| crystal | space group | measured | method | average volume per atom [A^3/atom] |
|---|---|---|---|---|
| La4In3Ge | Pmm2 | - | r2SCAN | 31.6 |
| monoclinic TlRbK2Cl4 | P2/m | - | WC | 31.9 |
| trigonal SrCePd2Sb2 | P-3m1 | - | r2SCAN+rVV10 | 25.5 |
| SrRh3Si7 | R-3c | - | r2SCAN | 15.5 |
| cubic Ge3Te4 | Fd-3m | - | r2SCAN+rVV10 | 30.2 |
| rhombohedral BaMgZn4Al2 | R-3m | - | r2SCAN | 20.8 |
| hexagonal TiB2 | - | volume = 8.59 Å³/atom (diffraction) | LDA | 8.2 |
| hexagonal LaNi3Zn2 | P6/mmm | - | SevenNet-0 (machine-learned potential) | 15.6 |
| monoclinic LaGaTe2 | P2_1/m | - | r2SCAN+rVV10 | 29.4 |
| trigonal ZrMo2S8 | P-3m1 | - | PET-OMAD-S+D3(BJ) (machine-learned potential) | 23.1 |
| tetragonal CoNi2 | I4/mmm | - | r2SCAN | 10.6 |
| triclinic La7C3I10 | P-1 | - | r2SCAN+rVV10 | 34.9 |